DFT results

## Pd₃P₂Se₆S₂ in P3̄m1, No. 164
r2SCAN+rVV10 shifted to the HSE06 gap results
calculated absorption onset relative to the band gap: 0.22 eV
direct absorption onset at α = 10 μm⁻¹: 2.76 eV
direct optical absorption coefficient α at λ = 589 nm: 0.00 per μm
ideal solar cell efficiency for a 0.5 μm thick absorber with direct absorption only: 14.8 %

## MnTmO₃ in Pnma, No. 62
HSEsol results
maximum spin magnetic moment on a single atom: 3.374 Bohr magnetons
measured: ordered moment = 3.75 μB (for Mn, at 2 K, by neutron diffraction, on a powder)

## Li3SbO4 in P2/c
r2SCAN results
effective electron mass at 2° to the ab-plane normal: 0.55 m0
effective mass of electrons along the crystallographic b axis: 0.57 m0
electron effective mass in a direction tilted 2 degrees from the a axis: 0.71 m0

## ordered Cs₀.₅Li₀.₅NdSe₂ in Cmcm, No. 63
r2SCAN+rVV10 shifted to the HSE06 gap results
n(0): 2.38
electronic dielectric constant: 5.68
n at 589 nm: 2.57
Δn (long-wavelength limit): 0.059
optical anisotropy Δn (589 nm): 0.099
direct absorption onset at α = 1 μm⁻¹: 2.65 eV

## PO2 in C2
HSE06+D3(BJ) results
lowest q = 0 optical phonon frequency ν_opt (minus sign if imaginary): 23.29 cm-1

## SnZnCu₂S₄ in Pmn2₁, No. 31, holes
r2SCAN with spin–orbit coupling results
remark: The undoped crystal's own electrons and holes change the coefficient by 10 μV/K or more up to 10¹⁹ per cm³ at 600 K and up to 10²⁰ at 900 K, and the second set's often at heavier doping and lower temperature too. Those values, of which some even have their sign reversed, hang on the gap, and on giving electrons and holes the same relaxation time. r2SCAN usually makes a gap too narrow. HSE06 gives these bands a gap of 1.22 eV
maximum power factor per unit relaxation time (PF/τ) for Seebeck magnitudes ≥ 100 μV/K at 300 K: 6.3 ×10¹⁰ W/(m K² s)

## WCrCoIr in Pmmm
r2SCAN results
intensity reflection coefficient at 450 nm: 63 %
intensity reflection coefficient at 550 nm: 65 %
intensity reflection coefficient at 633 nm: 63 %
intensity reflection coefficient at 650 nm: 62 %

## Ni₃Fe₂VP₆O₂₄ in R3, No. 146
HSE06 results
calculated E_g (one spin channel): 2.29 eV

## InIr₂Sc₆ in Immm, No. 71
r2SCAN results
imaginary part of the interband dielectric function at 0.5 eV: 57
imaginary part of the interband dielectric function at 0.75 eV: 41
imaginary part of the interband dielectric function at 1 eV: 39
imaginary part of the interband dielectric function at 1.25 eV: 34
imaginary part of the interband dielectric function at 1.5 eV: 25
imaginary part of the interband dielectric function at 2 eV: 17

## C₁₄H₁₄CoN₂O₈ in P1̄, No. 2
r2SCAN+rVV10 results
E_above_hull: 268 meV/atom
cohesive energy per atom: 4.96 eV/atom
mass density: 1.94 g cm⁻³

## LaBiO3 in R3c, electrons
HSE06 with spin–orbit coupling results
900 K Seebeck coefficient when doped to 1e+18 carriers per cubic centimeter: -764 μV/K
900 K Seebeck coefficient when doped to 1e+19 carriers per cubic centimeter: -566 μV/K
900 K Seebeck coefficient when doped to 1e+20 carriers per cubic centimeter: -367 μV/K
900 K Seebeck coefficient when doped to 1e+21 carriers per cubic centimeter: -170 μV/K

## ordered In₀.₅Al₀.₅S in R3m, No. 160
an independent-particle absorption spectrum (r2SCAN, shifted to HSE06's gap) results
calculated energy of the absorption threshold above the fundamental gap: 0.89 eV
optical anisotropy Δn (589 nm): 0.027
n at 589 nm: 2.67

## Ba2GeP2 in P21/c, Si on P's site, site 4e at 0.24 0.1 0.67, in the growth that favours it most
r2SCAN+rVV10 with HSE06 band edges results
defect formation energy ΔH_D,q (q = +1, E_F = E_V): 1.53 eV
defect formation energy ΔH_D,q (q = 0, E_F = E_V): 1.65 eV
defect formation energy ΔH_D,q (q = -1, E_F = E_V): 2.14 eV

## ScAgCaS₃ in P2₁/m, No. 11, scandium-site iron
DD-RSH-CAM results
acceptor ionization energy (1-/0): 0.31 eV
(1-/0) acceptor level below the conduction band: 1.68 eV

## Ni₄Ta in I4/m, No. 87
MACE-MPA-0 (machine-learned potential) results
V/N: 12.1 Å^3/atom

## BS₂ in P2₁/c, No. 14
r2SCAN+rVV10 and r2SCAN results
frequency of the most intense Raman mode: 85 cm-1
area percentage of the strongest Raman peak: 20
Raman scattering efficiency of the most intense mode: 430 ×10⁻⁹ per cm per sr
Raman scattering efficiency integrated over the whole spectrum: 2200 ×10⁻⁹ per cm per sr
average electronic dielectric constant: 4.27

## Pt₅W in Cmmm, No. 65
r2SCAN results
bulk modulus: 276 GPa

## C28H16Cu2F8N2O10 in P-1
r2SCAN+rVV10 results
E_above_hull: 275 meV/atom
cohesive energy per atom: 5.20 eV/atom
mass density: 2.08 g cm⁻³

## PtNp in Cmcm, No. 63, (001) face, PtNp termination above PtNp
r2SCAN results
surface relaxation Δz of the outer Pt atoms (relative to the slab center, outward positive): -0.17 Å
surface relaxation Δz of the outer Np atoms (relative to the slab center, outward positive): -0.08 Å

## CaB₂S₄ in Cc, No. 9
r2SCAN results
shortest B–S distance: 1.78 Å
shortest Ca–S distance: 2.87 Å

## PbO₂ in Fm3̄m, No. 225
rSCAN results
V/N: 12.5 Å^3/atom
measured: PbO2 (P42/mnm): volume = 13.87 Å³/atom (diffraction)

## Ge₄SF₆ in R3, No. 146, P = 1.5 GPa
r2SCAN+D3(BJ) results
remark: without LO-TO splitting
highest Γ-point phonon frequency: 512 cm-1

## ordered GaSb₀.₄As₀.₆ in I4̄m2, No. 119
PET-OMat-S (machine-learned potential) results
remark: without LO-TO splitting
highest Γ-point phonon frequency: 245 cm-1

## Be₂MgCs₂Se₄ in C2/m, No. 12
r2SCAN with spin–orbit coupling results
spin splitting of the valence band: 0.00 meV
VB spin-splitting coefficient α: 0.00 eV Å
conduction-band spin splitting: 0.00 meV
conduction-band spin-splitting coefficient α: 0.00 eV Å

## Pt₂Pd₅Fe₂ in C2/m, No. 12
HSE06 results
calculated band gap: 0.00 eV

## Sn₂CdSrP₄ in I4̄, No. 82
PET-OMat-S (machine-learned potential) results
V/N: 28.9 Å^3/atom

## K₇N₁₂Cl in R3̄, No. 148
r2SCAN results
average QTAIM atomic volume of K: 20.9 Å^3
average QTAIM atomic volume of N: 19.8 Å^3
average QTAIM atomic volume of Cl: 36.2 Å^3

## Heusler Ru2TiSn in Fm-3m
r2SCAN results
F_vib(50 K): 36 meV/atom
F_vib(100 K): 34 meV/atom
F_vib(200 K): 20 meV/atom
F_vib(298 K): -5 meV/atom
F_vib(600 K): -124 meV/atom
F_vib(1000 K): -340 meV/atom

## tetragonal WSrO₄, strontium-site neodymium
r2SCAN with HSE06 band edges results
remark: further charges may be stable; 4f levels left out
(0/1+) donor level above the valence band: 4.65 eV
donor ionization energy (0/1+): 1.39 eV

## non-crystalline CoFeSiB (atomic ratio Co:Fe:Si:B = 67:5:12:16)
r2SCAN results
remark: a learned potential made the glass
ρ: 7.82 g cm⁻³

## La₂BaGe₂S₈ in Cc, No. 9
r2SCAN+rVV10 results
E_above_hull: 0.0 meV/atom
cohesive energy per atom: 4.96 eV/atom
mass density: 4.05 g cm⁻³

## Mn₂Fe₃SbP₆O₂₄ in R3, No. 146, 121Sb Mössbauer resonance
r2SCAN results
Sb isomer shift relative to InSb: 9.48 mm/s
signed quadrupole coupling constant (QCC) of Sb: 0.03 mm/s
antimony electric field gradient (V_zz): -0.075 ×10²¹ V/m²
EFG asymmetry parameter η at the Sb site: 0.00